According to DFT-r2SCAN, ordered Mg0.5Zn0.5S [No. 33] (+1% isotropic strain within the (001) plane) has a lowest optical phonon frequency at Γ (imaginary shown as negative) of 76.12 1/cm, an average high-frequency dielectric constant of 4.483 and an orientationally averaged refractive index in the long-wavelength limit of 2.117.
According to HSEsol, chalcopyrite AgInS2 [No. 122] (remark: without LO-TO splitting) has an ω_max(Γ) of 338 1/cm.
At the DD-r²SCANH with spin-orbit coupling level, barium copper selenide (BaCu2Se2) [No. 139] shows a DD-r2SCANH minimum direct gap minus fundamental gap of 0.00 eV.
According to MACE-MPA-0 (machine-learned potential), tantalum tin selenide (TaSnSe2) [No. 187] (-2.25% [1-100] uniaxial strain) has an energy relative to the unstrained structure of 3.793 meV/atom and an applied uniaxial stress (σ > 0 for tension) of -2.219 GPa.
At the DFT-PBEsol level, InGa2N3 [P3m1] shows a theoretical Eg (direct) of 0.438 eV.
According to DD-RSH-CAM, C4H5AsO4S [No. 2] has a theoretical Eg (direct) of 5.694 eV.
According to DFT-r2SCAN, La2Co2Ge2C [C2/m] has a normalized volume derivative of the magnetic moment, (V/M)(dM/dV) of 2.90 and a bulk modulus under hydrostatic loading of 87.2 GPa.
According to DFT-r2SCAN, indium gallium oxide (InGaO3) [No. 148] has a distance to the convex hull of 44 meV/atom, a cohesion energy of 4.68 eV per atom and a density ρ of 6.94 g cm⁻³.
At the r²SCAN+rVV10 level, C16H36Ag2N8O8 [No. 2] shows an EFG Vzz (Ag) of 7.39 ×10²¹ V/m² and an asymmetry parameter η of the Ag EFG tensor of 0.73.
At the r²SCAN+rVV10 level, the (01-12) surface plane of bismuth antimonide (BiSb) [No. 160] shows a surface formation energy of 0.4 J m-2.
According to r²SCAN+rVV10 with HSE06 band edges, 1L-CdCl2/1L-PtSSe (remark: this method failed a lab check: barrier for holes) has a VBO (PtSSe relative to CdCl2) of 2.93 eV.
At the r²SCAN+rVV10 level, C7H6Cl4N2O2 [Cc] shows a N 2p electron count per atom (filled states) of 3.7, a mean energy of the filled nitrogen 2p states measured from the valence band edge of -6.04 eV, a Cl 3p electron count per atom (filled states) of 5.0 and a mean energy of the filled chlorine 3p states measured from the valence band edge of -3.33 eV.
At the r²SCAN with HSE06 band edges level, a Mo_V center in O9Te2V2 [No. 14] (reduced coordinates (-0.0, 0.25, 0.04), position 4e) (remark: further charges may be stable) shows a zero-phonon line for hole capture in charge state 0 of 2.38 eV, a reorganization energy for hole capture by the q = 0 defect of 0.74 eV, a mean phonon energy of the q → q + 1 hole-capture transition with q = 0 of 74 meV, a lower bound on the Huang–Rhys factor S for hole capture in charge state 0 of 10.0, a classical energy barrier for hole capture by multiphonon emission at charge 0 of 0.91 eV and a peak photon energy emitted if hole capture by the 0 charge state is radiative of 1.64 eV.
At the r²SCAN+rVV10 level, lanthanum bismuth oxide (LaBi5O9) [No. 8] shows a formation energy of -1.7 eV per atom.
At the DFT-r2SCAN level, intermetallic NbFe [No. 221] shows a ⟨q_Bader⟩(Nb) of 0.77 e and a ⟨q_Bader⟩(Fe) of -0.77 e.
At the PBE0 level, an O_i center in cubic In2O3 shows an ε(+/2+) − Ev of 1.03 eV, an ε(0/+) − Ev of 1.41 eV and an ε(2-/0) − Ev of 2.85 eV.
According to DFT-r2SCAN, calcium nickel cobalt nitride (Ca2NiCoN2) [No. 47] has an average atomic basin volume of calcium from Bader analysis of 12.6 Å3, an average atomic basin volume of nickel from Bader analysis of 17.7 Å3, an average atomic basin volume of cobalt from Bader analysis of 17.9 Å3 and an average atomic basin volume of nitrogen from Bader analysis of 13.9 Å3.
According to DFT-r2SCAN, D1a Ni4W has a V/N of 11 Å³/atom. Experimentally, it has a volume of 11.67 Å³/atom (diffraction).
At the r²SCAN+rVV10 with HSE06 band edges level, a V_H center in C12H12Br2CdN2O2 [No. 2] (Wyck. 2i, x/a = 0.39, y/b = 0.61, z/c = 0.15) shows an ε(0/+) − Ev of 1.42 eV and an Ec − ε(0/+) of 2.05 eV.
According to r²SCAN+U, zinc nickel oxide (ZnNi3O7) [No. 148] has a Zn 3d electron count per atom (filled states) of 9.9, a mean energy of the filled zinc 3d states measured from the valence band edge of -4.41 eV, a Ni 3d electron count per atom (filled states) of 7.9, a mean energy of the filled nickel 3d states measured from the valence band edge of -3.71 eV, an O 2p electron count per atom (filled states) of 4.9 and a mean energy of the filled oxygen 2p states measured from the valence band edge of -3.07 eV.
At the DFT-r2SCAN level, the (11-20) intermetallic AuCu2InSn4 surface [No. 164] (10.8 Å thick film) shows an average nearest-neighbour interatomic distance of 2.665 Å, a z_max − z_min of the slab's atomic positions of 9.097 Å and a minimum nearest-neighbour distance of 2.605 Å.
At the DFT-r2SCAN level, scandium platinum silicide (ScPt2Si) [No. 63] shows a rigidity modulus of 78 GPa and a Young's modulus of 206 GPa.
At the r²SCAN+rVV10 level, C4H5N9Zn [P21/c] shows a conduction-band effective mass of 6.60 m_0.
At the DFT-HSE06 level, strontium tin sulfide (Sr5SnS6) [No. 12] shows a high-frequency dielectric constant of 5.06, a RI of 2.25, a birefringence δ of 0.003, a reflectivity below the band gap of 0.148 and an electronic dipole polarizability of 44.2 Å³ per formula unit.